First-principles data

[DFT-PBEsol] NaCl-type lithium iodide, +2% [001] uniaxial strain: lowest ω_opt(Γ) (< 0 if imaginary) = 119.8 cm^-1
[PET-OMat-S (machine-learned potential)] trigonal HfTa3Al2C2 in P3m1: lowest ω_opt(Γ) (< 0 if imaginary) = 57.02 cm^-1
[EAM (force field)] orthorhombic Pt3Ni3Al2 in Pmmm: lowest ω_opt(Γ) (< 0 if imaginary) = 81.41 cm^-1
[DFT-PBEsol] potassium nitrate-III, pressure: 16 GPa: lowest ω_opt(Γ) (< 0 if imaginary) = 228.0 cm^-1, lattice thermal conductivity at room temperature, averaged over x, y and z = 5.174 W/mK, lattice thermal conductivity κ_⊥ (normal to c) at room temperature = 5.783 W/mK, lattice thermal conductivity κ_L along c at room temperature = 3.956 W/mK, average κ_L at room temperature (isotopically pure) = 5.188 W/mK [lab value: KNO3 (Pnma) at ambient pressure: thermal conductivity = 2.1 W/(m K) (polycrystal, 273 K, pressed at 8000 atm); KNO3 (orthorhombic, Pnma) at ambient pressure: thermal conductivity = 2.1 W/(m K) (polycrystal, 298 K)]
[PET-OMAD-S (machine-learned potential)] rhombohedral ordered Hg0.5Zn0.5S in R3m: lowest ω_opt(Γ) (< 0 if imaginary) = 39.68 cm^-1
[DFT-PBEsol] cubic MoAl3 in Pm-3m: lowest ω_opt(Γ) (< 0 if imaginary) = 206.3 cm^-1
[DFT-r2SCAN] orthorhombic TiTaC2 in Pmmn, +4.5% [001]/[100] shear strain: lowest ω_opt(Γ) (< 0 if imaginary) = 111.3 cm^-1
[PET-OMat-S (machine-learned potential)] GaAl2P2As in Cm: lowest ω_opt(Γ) (< 0 if imaginary) = 96.58 cm^-1, lattice thermal conductivity at room temperature, averaged over x, y and z = 31.16 W/mK, average κ_L at room temperature (isotopically pure) = 31.65 W/mK
[DFT-r2SCAN] Ti2InGe in P63/mmc: lowest ω_opt(Γ) (< 0 if imaginary) = 67.91 cm^-1
[DFT-PBEsol] cubic titanium hydride, pressure: 2 GPa: lowest ω_opt(Γ) (< 0 if imaginary) = 1182 cm^-1
[DFT (LDA)] hexagonal CaScSiH in P-6m2: lowest ω_opt(Γ) (< 0 if imaginary) = 119.5 cm^-1
[DFT-r2SCAN] hexagonal W2CSi in P-6m2: lowest ω_opt(Γ) (< 0 if imaginary) = 145.9 cm^-1, phonon resistivity ρ_ph perpendicular to c at room temperature = 29.14 μΩ-cm, phonon-limited electrical resistivity ρ_c at room temperature = 12.15 μΩ-cm, e-ph coupling constant = 0.328, mean free path l_e of conduction electrons at room temperature = 8.375 nm
[DFT-PBEsol] c-boron arsenide, +1.5% biaxial strain parallel to (001): lowest ω_opt(Γ) (< 0 if imaginary) = 675.4 cm^-1, lattice thermal conductivity at room temperature, averaged over x, y and z = 1123 W/mK, lattice thermal conductivity κ_⊥ (normal to c) at room temperature = 1130 W/mK, lattice thermal conductivity κ_L along c at room temperature = 1110 W/mK, average κ_L at room temperature (isotopically pure) = 1281 W/mK [lab value: unstrained BAs (F-43m): thermal conductivity = 1320 W/(m K) (295 K); unstrained BAs (cubic, F-43m): thermal conductivity = 1300 W/(m K); unstrained BAs (zincblende, F-43m): thermal conductivity = 1200 W/(m K) (single crystal, two-step CVT growth)]
[DFT-r2SCAN] tetragonal RuIrCuAl in P4mm: lowest ω_opt(Γ) (< 0 if imaginary) = 148.6 cm^-1
[DFT-PBEsol] sellaite (magnesium fluoride): lowest ω_opt(Γ) (< 0 if imaginary) = 76.03 cm^-1, lattice thermal conductivity at room temperature, averaged over x, y and z = 19.73 W/mK, lattice thermal conductivity κ_⊥ (normal to c) at room temperature = 16.34 W/mK, lattice thermal conductivity κ_L along c at room temperature = 26.51 W/mK, average κ_L at room temperature (isotopically pure) = 19.99 W/mK [lab value: thermal conductivity = 14.7 W/(m K) (polycrystal, hot-pressed), thermal conductivity = 21 W/(m K) (single crystal, in the basal plane), thermal conductivity = 21 W/(m K) (rutile, single crystal, along c, 300 K)]
[DFT-PBEsol] rhombohedral MoVC2 in R-3m: lowest ω_opt(Γ) (< 0 if imaginary) = 104.2 cm^-1
[DFT-PBEsol] hexagonal Nb2ZrC in P6_3/mmc: lowest ω_opt(Γ) (< 0 if imaginary) = -69.32 cm^-1
[DFT-PBEsol] anatase titanium dioxide in I4_1/amd, +2% biaxial strain parallel to (001): lowest ω_opt(Γ) (< 0 if imaginary) = 97.35 cm^-1, lattice thermal conductivity at room temperature, averaged over x, y and z = 5.838 W/mK, lattice thermal conductivity κ_⊥ (normal to c) at room temperature = 6.958 W/mK, lattice thermal conductivity κ_L along c at room temperature = 3.598 W/mK, average κ_L at room temperature (isotopically pure) = 5.847 W/mK [lab value: TiO2 (I41/amd): thermal conductivity = 13.9 W/(m K) (film, 345 nm, in the basal plane, 295 K, beam-offset time-domain thermoreflectance), thermal conductivity = 4.3 W/(m K) (film, 345 nm, along c, 295 K, time-domain thermoreflectance); TiO2 (anatase, I41/amd): thermal conductivity = 5.7 W/(m K) (300 nm polycrystalline sputtered film, through-thickness, electrical conductivity below 3 S/m, pulsed light heating thermoreflectance)]
[DFT-PBEsol] tetragonal MgCd2Te3 in I-4m2: lowest ω_opt(Γ) (< 0 if imaginary) = 34.81 cm^-1, lattice thermal conductivity at room temperature, averaged over x, y and z = 4.470 W/mK, lattice thermal conductivity κ_⊥ (normal to c) at room temperature = 4.871 W/mK, average κ_L at room temperature (isotopically pure) = 4.547 W/mK
[SevenNet-l3i5 (machine-learned potential)] rhombohedral NaInF2 in R-3m: lowest ω_opt(Γ) (< 0 if imaginary) = -46.20 cm^-1
[DFT-PBEsol] SbCuS2 in P3m1: lowest ω_opt(Γ) (< 0 if imaginary) = 55.27 cm^-1, lattice thermal conductivity at room temperature, averaged over x, y and z = 2.488 W/mK, lattice thermal conductivity κ_⊥ (normal to c) at room temperature = 2.792 W/mK, lattice thermal conductivity κ_L along c at room temperature = 1.881 W/mK, average κ_L at room temperature (isotopically pure) = 2.493 W/mK [lab value: SbCuS2 (Pnma): thermal conductivity = 1.5 W/(m K) (300 K)]
[DFT-PBE] rhombohedral LiAlTe2 (lithium aluminum telluride) in R3m: lowest ω_opt(Γ) (< 0 if imaginary) = 40.18 cm^-1
[DFT-PBEsol] hcp titanium, -3.6% biaxial strain parallel to (0001): lowest ω_opt(Γ) (< 0 if imaginary) = 112.2 cm^-1, phonon resistivity ρ_ph perpendicular to c at room temperature = 54.88 μΩ-cm, phonon-limited electrical resistivity ρ_c at room temperature = 43.02 μΩ-cm, e-ph coupling constant = 0.595, mean free path l_e of conduction electrons at room temperature = 2.735 nm [lab value: unstrained Ti (hcp, P63/mmc): electron–phonon coupling constant = 0.38; unstrained Ti (hexagonal, P63/mmc): resistivity = 48 μΩ cm (single crystal, along c, 298 K); unstrained Ti (α, hexagonal close-packed, P63/mmc): resistivity = 45.35 μΩ cm (single crystal, in the basal plane, 298 K)]
[SevenNet-l3i5 (machine-learned potential)] tetragonal Pt2Si (diplatinum silicide) in I4/mmm, pressure: 3 GPa (remark: doubtful: this method may have relaxed the cell to another structure than the given one): lowest ω_opt(Γ) (< 0 if imaginary) = 132.3 cm^-1
[DFT-PBEsol] tetragonal SnO2 (tin dioxide) in I-42d: lowest ω_opt(Γ) (< 0 if imaginary) = 109.6 cm^-1
[MACE-MPA-0 (machine-learned potential)] tetragonal TiTaCN in P4/mmm: lowest ω_opt(Γ) (< 0 if imaginary) = 142.3 cm^-1
[PET-OMAD-S (machine-learned potential)] CaF2-type platinum dialuminide, +3% biaxial strain parallel to (110): lowest ω_opt(Γ) (< 0 if imaginary) = 214.9 cm^-1
[DFT-PBEsol] tetragonal InAl2P3 in I-4m2: lowest ω_opt(Γ) (< 0 if imaginary) = 84.59 cm^-1, lattice thermal conductivity at room temperature, averaged over x, y and z = 28.98 W/mK, lattice thermal conductivity κ_⊥ (normal to c) at room temperature = 34.01 W/mK, average κ_L at room temperature (isotopically pure) = 29.04 W/mK
[DFT-PBEsol] rock-salt CaS in Fm-3m, +0.8% biaxial strain in the (111) plane: lowest ω_opt(Γ) (< 0 if imaginary) = 225.2 cm^-1, lattice thermal conductivity at room temperature, averaged over x, y and z = 25.44 W/mK, lattice thermal conductivity κ_⊥ (normal to c) at room temperature = 25.42 W/mK, lattice thermal conductivity κ_L along c at room temperature = 25.50 W/mK, average κ_L at room temperature (isotopically pure) = 27.29 W/mK
[DFT-r2SCAN] alpha-ThSi2-type lanthanum disilicide: lowest ω_opt(Γ) (< 0 if imaginary) = 106.8 cm^-1
[DFT-PBE] kotulskite (PdTe) in P63/mmc, at 2 GPa: lowest ω_opt(Γ) (< 0 if imaginary) = 76.57 cm^-1
[GFN1-xTB (tight binding)] zinc-blende AlAs in F-43m, +1.5% biaxial strain in the (110) plane: lowest ω_opt(Γ) (< 0 if imaginary) = 321.1 cm^-1